{"compound": "monoclinic Fe₂Pd₅Pt₄", "space_group": "P2/m, #10", "method": "DFT (r2SCAN)", "volume magnetization μ0M [T]": 0.67, "DOS spin polarization at EF [%]": -38}
{"compound": "trigonal NaFeGaH₆", "space_group": "P312, #149", "method": "r2SCAN shifted to the HSE06 gap", "refractive index extrapolated to infinite wavelength": 1.99, "electronic dielectric constant": 3.95, "n at 589 nm": 2.05, "birefringence in the long-wavelength limit": 0.269, "birefringence (λ = 589 nm)": 0.311, "Abbe number Vd": 22}
{"compound": "La2AgF8", "space_group": "C2/m", "method": "DFT-PBEsol", "formation energy per atom [eV atom⁻¹]": -3.2}
{"compound": "monoclinic Cu₂Co₅O₈", "space_group": "P2/m, #10", "method": "r2SCAN+U", "largest atomic magnetic moment [μ_B]": 2.62, "volume magnetization μ0M [T]": 0.00, "energy of the lowest non-ferromagnetic order relative to the ferromagnetic state [meV per magnetic atom]": -274}
{"compound": "Mn4SnTe8", "space_group": "R-3m", "method": "hybrid DFT (HSE06)", "calculated band-gap energy [eV]": 0.0}
{"compound": "infinite-layer SrCuO2", "space_group": "P4/mmm", "system": "-2.4% biaxial strain in the (100) plane", "method": "hybrid DFT (HSE06)", "calculated band-gap energy [eV]": 0.0, "experimental value": "unstrained SrCuO2 (phase not stated): optical gap 1.8 eV (charge-transfer gap)"}
{"compound": "monoclinic SnNb₂O₆", "space_group": "C2/c, #15", "system": "negative charge carriers (e⁻)", "method": "r2SCAN with spin–orbit coupling", "300 K Seebeck coefficient when doped to 1e+18 carriers per cubic centimeter [uV/K]": -694, "300 K Seebeck coefficient when doped to 1e+19 carriers per cubic centimeter [uV/K]": -496, "300 K Seebeck coefficient when doped to 1e+20 carriers per cubic centimeter [uV/K]": -300, "300 K Seebeck coefficient when doped to 1e+21 carriers per cubic centimeter [uV/K]": -118}
{"compound": "eta-Mn₃N₂", "space_group": "I4/mmm, #139", "system": "-2.4% uniaxial strain along [001], other dimensions held", "method": "r2SCAN+rVV10", "magnetic moment per atom [μB/atom]": 0.0}
{"compound": "L21 ScCu₂Ga", "method": "DFT (r2SCAN)", "mean atomic volume [Å³ per atom]": 14, "experimental value": "volume 14.59 Å³/atom (diffraction)"}
{"compound": "tetragonal Ba₂STe", "space_group": "P4/mmm, #123", "method": "PET-OMat-S+D3(BJ) (machine-learned potential)", "E − E(R3̄m) [meV atom⁻¹]": 62.26}
{"compound": "cubic TaMnFeGe", "space_group": "F4̄3m, #216", "system": "at 600 K", "method": "DFT (r2SCAN)", "wavenumber below which vibrational modes carry 50% of the heat current [cm⁻¹]": 103, "wavenumber below which vibrational modes carry 90% of the heat current [cm⁻¹]": 232}
{"compound": "orthorhombic ZrTiVN₄", "space_group": "Cmc2₁, #36", "method": "DFT (r2SCAN)", "N(E) within ~0.4 eV of EF [states/eV per atom]": 0.294}
{"compound": "monoclinic Ba₃RuO₆", "space_group": "C2/m, #12", "method": "DFT (r2SCAN)", "mean atomic volume [Å³ per atom]": 17}
{"compound": "monoclinic Cu₂GeS₃", "system": "-0.8% uniaxial strain along [001]", "method": "PET-MAD-S 1.6 (machine-learned potential)", "mean atomic volume [Å³ per atom]": 18}
{"compound": "monoclinic Cs₂PaNp₂S₆", "space_group": "C2/m, #12", "method": "r2SCAN+rVV10 shifted to the HSE06 gap", "refractive index extrapolated to infinite wavelength": 2.25, "electronic dielectric constant": 5.06, "n at 589 nm": 2.48, "birefringence in the long-wavelength limit": 0.347, "birefringence (λ = 589 nm)": 0.746, "direct absorption onset at α = 1 μm⁻¹ [eV]": 1.95}
{"compound": "Ag2NiGaF7", "space_group": "Imma", "system": "(011) surface, ending in 2 F (out of 3 F) over F, from the bulk band edges", "method": "hybrid DFT (HSE06)", "surface ionization potential (IP) [eV]": 8.3}
{"compound": "monoclinic Ti₂Pd₂Cu₃", "space_group": "C2/m, #12", "method": "DFT (r2SCAN)", "average Bader volume of Ti [Å^3]": 9.8, "average Bader volume of Pd [Å^3]": 18.1, "average Bader volume of Cu [Å^3]": 13.5}
{"compound": "tetragonal La₂Ni₄CuGe₃", "space_group": "P4̄m2, #115", "method": "DFT (r2SCAN)", "electron occupation of the 3d subshell per copper atom": 9.7, "centroid of the occupied Cu 3d PDOS (EF = 0) [eV]": -2.92, "electron occupation of the 4s subshell per germanium atom": 1.4, "centroid of the occupied Ge 4s PDOS (EF = 0) [eV]": -8.91, "electron occupation of the 4p subshell per germanium atom": 3.1, "centroid of the occupied Ge 4p PDOS (EF = 0) [eV]": -3.08}
{"compound": "hexagonal LiIr", "space_group": "P6₃/mmc, #194", "system": "face: (0 0 1)", "method": "r2SCAN+rVV10", "Wulff-shape surface energy Σγ_hkl A_hkl/ΣA_hkl [J/m2]": 1.93, "area fraction of the dominant facet family in the Wulff shape [%]": 34, "equilibrium crystal shape (ECS) flatness": 1.21, "Wulff shape elongation": 1, "sphericity of the equilibrium crystal shape": 0.95, "formation energy E_f of 5 nm NPs [eV atom⁻¹]": -0.001}
{"compound": "monoclinic K₂Au₂P₂Se₆", "space_group": "C2/m, #12", "system": "holes", "method": "HSE06 with spin–orbit coupling", "600 K Seebeck coefficient when doped to 1e+18 carriers per cubic centimeter [uV/K]": 656, "600 K Seebeck coefficient when doped to 1e+19 carriers per cubic centimeter [uV/K]": 458, "600 K Seebeck coefficient when doped to 1e+20 carriers per cubic centimeter [uV/K]": 262, "600 K Seebeck coefficient when doped to 1e+21 carriers per cubic centimeter [uV/K]": 84}
{"compound": "orthorhombic Ga₃AlP₃N", "space_group": "Pmm2, #25", "method": "DFT-PBEsol", "N(E) within ~0.4 eV of EF [states/eV per atom]": 0.023, "G_Hill [GPa]": 58.80, "VRH Young's modulus [GPa]": 147.6, "highest Gamma-point phonon wavenumber of the calculated cell [cm⁻¹]": 519.3, "mixing enthalpy with respect to Pmm2 Ga₃AlN₄ and Pmm2 Ga₃AlP₄ [meV atom⁻¹]": 95.16, "Poisson's ratio (Hill)": 0.255}
{"compound": "amorphous Ge₃₃As₆Te₆₁", "method": "a learned potential", "ρ [g/cm^3]": 5.307, "number density [atoms/nm³]": 30.065, "average coordination": 2.832}
{"compound": "orthorhombic CeNiGe₂ (131)", "space_group": "Cmcm, #63", "system": "Ni-terminated, with Ge beneath", "method": "DFT (r2SCAN)", "Ni surface-atom displacement along the outward normal, referenced to the slab center [angstrom]": -0.61}
{"compound": "orthorhombic Ta₂WAu", "space_group": "Cmmm, #65", "method": "DFT (r2SCAN)", "hyperbolic window width [eV]": 0.00, "mean imaginary part of the interband dielectric function from 800 to 2500 nm": 44}
{"compound": "tetragonal ScNi₄Be₈", "space_group": "I4/mmm, #139", "system": "compare: mixture", "method": "DFT (LDA)", "DFT-LDA atomic volume [Å³ per atom]": 9.12, "formation energy in the local density approximation [eV atom⁻¹]": -0.364}
{"compound": "SrCu3Au2", "space_group": "P6/mmm", "method": "DFT (r2SCAN)", "incompressibility [GPa]": 99}
{"compound": "tetragonal CdZn₄Se₅", "space_group": "I4̄m2, #119", "method": "DFT (r2SCAN)", "⟨q_Bader⟩(Cd) [e]": 0.80, "⟨q_Bader⟩(Zn) [e]": 0.84, "⟨q_Bader⟩(Se) [e]": -0.83}
{"compound": "cubic LaSn₃(111) deposited on trigonal CuScS₂(112̄0)", "method": "r2SCAN+rVV10", "minimum interfacial distance [angstrom]": 2.63, "interface dipole [eV]": -0.55}
{"compound": "tetragonal HfMnGa₅", "space_group": "P4/mmm, #123", "method": "r2SCAN with spin–orbit coupling", "anisotropy constant K [MJ/m³]": -1.34, "magneto-crystalline anisotropy energy E_MCA [meV per magnetic atom]": -0.96}
{"compound": "tetragonal Mg₆NiPtPd₄", "space_group": "I4/mmm, #139", "system": "+1.6% uniaxial strain along [001], other dimensions held", "method": "PBEsol+DMFT", "largest paramagnetic-state d-shell local moment at long times [μ_B]": 0.067, "largest unscreened (instantaneous) d-shell local moment [μ_B]": 0.880, "quasiparticle mass renormalisation": 1.082}
{"compound": "monoclinic Ba₂ZnSi₂O₇", "space_group": "C2/c, #15", "system": "Al_Si center, in the growth that favours it most", "method": "r2SCAN with HSE06 band edges", "remark": "further charges may be stable", "defect formation energy with EF halfway between the VBM and CBM [eV]": 0.32}
{"compound": "monoclinic SnSbSe₄", "space_group": "C2/m, #12", "method": "r2SCAN+rVV10", "Sn 5s PDOS at EF (states/eV/Sn atom)": 0.041, "Sn 5p PDOS at EF (states/eV/Sn atom)": 0.023, "Sb 5s PDOS at EF (states/eV/Sb atom)": 0.39, "Sb 5p PDOS at EF (states/eV/Sb atom)": 0.029, "Se 4p PDOS at EF (states/eV/Se atom)": 0.35}